crystal, space group, system, theory, remark, result, experiment
WO2Cl2, Cc, -, r²SCAN+rVV10, -, ρ_calc 4.62 g/cm³; cohesive energy 5.16 eV atom⁻¹, WO2Cl2 (orthorhombic): density 4.67 g/cm³ (298 K)
vanadium nickel silicide (V3Ni2Si), Fd-3m, -, r²SCAN+rVV10, -, ρ_calc 6.69 g/cm³; decomposition energy ΔEd (compound minus competing phases) 72 meV per atom; cohesive energy 5.26 eV atom⁻¹; total density of states (TDOS) at EF 0.63 per eV per atom, -
intermetallic Zr2NiAl3, P63/mmc, compare: mixture, RPBE, -, V_RPBE 17.03 Å3/atom; ΔEf (RPBE) -0.580 eV atom⁻¹; highest RPBE on-site magnetic moment 0.00 μ_B, -
copper cobalt titanium oxide (CuCoTiO4), Imma, -, DFT (r2SCAN), -, calculated Eg (direct) 0.70 eV, -
platinum tin antimonide (Pt2SnSb), P-6m2, -, the RPA on formation and cohesion (on PBEsol's orbitals), from white Sn, RPA formation energy -0.54 eV atom⁻¹, -
hexagonal close-packed Lu, -, "under uniaxial strain of +2% in the [0001] direction, other dimensions fixed", DFT (r2SCAN), -, in-plane ρ0 × λ (⊥ c) 16.08 10⁻¹⁶ Ω m²; ρ0λ along c 5.827 10⁻¹⁶ Ω m²; strain energy per atom 3.174 meV per atom; uniaxial stress (tension positive) 1.719 GPa, -
Pb2TeI2, P-3m1, -, hybrid DFT (HSE06), -, calculated band gap 2.00 eV, -
NbWSi4, P4/mmm, -, DFT (PBEsol), -, atomic volume 13.9 Å3/atom, -
Zr3AlC2 MAX phase, -, -, "PBEsol, quasi-harmonic to first order", -, "αL (directional mean, 300 K, PBEsol) 6.7 ppm/°C; average αL (PBEsol, 300–1000 K) 7.5 ppm/°C; mode-averaged Grüneisen parameter at room temperature calculated with the PBEsol functional 1.38; PBEsol thermal pressure coefficient at room temperature 2.96 MPa/K", "linear thermal expansion coefficient 7.6 10⁻⁶/K (polycrystal, in the basal plane, 298 to 673 K, variable-temperature XRD)"
α-cristobalite SiO2, P41212, at 6 gigapascals, DFT-LDA, -, atomic volume 11.0 Å3/atom, "SiO2 (P41212) at ambient pressure: volume 14.40 Å³/atom (338 K, diffraction)"
strontium gallium sulfide (SrGa2S4), Cccm, -, G0W0 with the Bethe-Salpeter equation (from r²SCAN), -, lowest direct excitonic transition energy from G₀W₀ and the Bethe–Salpeter equation 4.35 eV; calculated electron–hole binding energy counted in the optical gap E_opt 0.30 eV, -
rubidium potassium scandium hydride (Rb2KScH6), Fm-3m, -, DFT (PBE), -, static relative permittivity 15.1, -